First-principles data

Task: estimate the DFT (r2SCAN) result for Ca2Au6Zn3 [R-3c].
Answer: average QTAIM charge of Ca 1.50 e, average QTAIM charge of Au -0.72 e and average QTAIM charge of Zn 0.44 e

Q: What does DFT (r2SCAN) give for Sr3Pd2Sn2 [Pbcm]?
A: The DOS at the Fermi level (SOC included) is 0.36 per eV per atom.

Task: estimate the DFT (r2SCAN) result for Ta3MoS6 [P6322].
Answer: S quadrupolar coupling magnitude 4.04 MHz and highest pure quadrupole resonance frequency of sulfur 2.09 MHz

Task: estimate the hybrid DFT (HSE06) result for RbPO2F2 [Pnma].
Answer: theoretical bandgap 7.31 eV

Task: estimate the DFT (r2SCAN) result for SrPd6Sb4 [P-6m2].
Answer: modulus of elasticity in shear 28.6 GPa, Young modulus 79.0 GPa, Poisson's coefficient ν 0.38, ρ 9.20 g/cm3, bulk modulus (K) 112 GPa and universal anisotropic index 0.19

Task: estimate the DFT (r2SCAN) result for MgAg2Zn10 [Fmmm].
Answer: interband contribution to ε_2 at 0.5 eV 123, interband contribution to ε_2 at 0.75 eV 108, interband contribution to ε_2 at 1 eV 71, interband contribution to ε_2 at 1.25 eV 52, interband contribution to ε_2 at 1.5 eV 43 and interband contribution to ε_2 at 2 eV 23

Q: What does rVV10 give for beta-V2O5?
A: The frequency of the lowest Γ-point optical mode (negative values denote imaginary frequencies) is 88.27 1/cm.

Task: estimate the r2SCAN+SOC result for conduction electrons in Ruddlesden-Popper Sr2ZrO4.
Answer: highest power factor normalised by the relaxation time at 300 K 9.1 ×10¹⁰ W/(m K² s), highest power factor normalised by the relaxation time at 600 K 18 ×10¹⁰ W/(m K² s) and highest power factor normalised by the relaxation time at 900 K 27 ×10¹⁰ W/(m K² s)

Task: estimate the r2SCAN+rVV10 with HSE06 band edges result for a Heusler Co2FeGa(111) contact on rhombohedral KSmS2(0001) (remark: this method failed a lab check: a barrier's change between two metals on one substrate; 4f levels left out).
Answer: n-type SBH 0.911 eV and p-type SBH 2.18 eV

Task: estimate the r2SCAN+U result for Mg2MnTaO6 [P1].
Answer: elastic stiffness constant C11 325 GPa, elastic stiffness constant C12 131 GPa, elastic stiffness constant C13 115 GPa, elastic stiffness constant C22 277 GPa, elastic stiffness constant C23 101 GPa and elastic stiffness constant C33 289 GPa

Task: estimate the DFT (r2SCAN) result for KVO2(IO3)2·H2O [P212121].
Answer: V/N 14.1 Å^3/atom
Measurements on it find a volume of 14.29 Å³/atom (293 K, diffraction).

Q: What does DFT (r2SCAN) give for Mg3Cu8Ag [P3m1]?
A: The average Bader volume of Mg is 6.0 Å3, the average Bader volume of Cu is 16.1 Å3 and the average Bader volume of Ag is 19.6 Å3.

Q: What does OFR2 give for HgCdSBr [Cmmm]?
A: The formation energy is -0.30 eV per atom.

Task: estimate the DFT (r2SCAN) result for Ga4SnO8 [C2/m].
Answer: number of electrons in occupied 5p states per Sn atom 0.9, tin 5p band centre (filled states only, valence band top at zero) -3.69 eV, number of electrons in occupied 2p states per O atom 5.0 and oxygen 2p band centre (filled states only, valence band top at zero) -2.35 eV

Q: What does r2SCAN+rVV10 with HSE06 band edges give for the V(Te) defect in MgZnTeSe [R3m] (under the most favorable growth conditions for the defect)?
A: The formation energy E_f of the defect with charge -4 for a Fermi level at the top of the valence band is 12.54 eV.

Q: What does DFT (r2SCAN) give for YFeGe [I4/mmm]?
A: The density of states at the Fermi level is 0.55 per eV per atom.

Q: What does SCAN give for TiCu2Ga [Fm-3m] (fixed TiCu2Al cell)?
A: The density of states within about 0.2 eV of the Fermi energy is 0.378 states/eV per atom and the mean Fermi velocity ⟨v_F⟩ is 5.528 10⁵ m/s.

Q: What does DFT (PBEsol) give for Mg3ZnO4 [P4/nmm]?
A: The frequency of the lowest Γ-point optical mode (negative values denote imaginary frequencies) is 91.15 1/cm, the directionally averaged lattice thermal conductivity κ_L at 300 K is 18.15 W/m-K, the lattice thermal conductivity perpendicular to the c axis at 300 K is 19.85 W/m-K, the c-axis phonon thermal conductivity κ_ph at T = 300 K is 14.74 W/m-K and the lattice thermal conductivity (κ_xx + κ_yy + κ_zz)/3 at 300 K with one isotope per element is 18.77 W/m-K.

Q: What does r2SCAN shifted to the HSE06 gap+SOC give for Rb3Th2NpN6 [C2/m]?
A: The theoretical offset of the absorption onset above the band gap is 0.01 eV, the lowest photon energy with direct absorption coefficient α_dir ≥ 10 μm⁻¹ is 2.88 eV, the absorption coefficient at 589 nm from direct transitions is 3.8 per μm and the ideal solar cell efficiency for a 0.5 μm thick absorber with direct absorption only is 22.5 %.

Task: estimate the r2SCAN+U result for Li2CoW2O8 [P-1] (300 K).
Answer: percentage ratio of third-order to harmonic forces under classical thermal sampling 15, percent of heat-carrying phonon scattering due to four-phonon processes 7 and coherences' conductivity κ_C as a percentage of total lattice thermal conductivity 7

Q: What does DFT (r2SCAN) give for Rb3SrPu2O9 [Cm]?
A: The formation energy is -2.52 eV per atom.

Task: estimate the DFT (r2SCAN) result for Sr4V2O9 [P-3c1].
Answer: ∂E_g/∂p 28.1 meV/GPa, theoretical V(dE_g/dV) -2.76 eV, theoretical slope of the minimum direct gap vs. ln(V/V_0) -2.28 eV and bulk modulus (K) 98.2 GPa

Task: estimate the hybrid DFT (HSE06) result for InPbSb [P63mc] (under biaxial strain of +3% in the (0001) plane).
Answer: theoretical bandgap 0.00 eV

Q: What does r2SCAN+rVV10 give for C16H10S2 [P-1]?
A: The V/N is 11.1 Å^3/atom.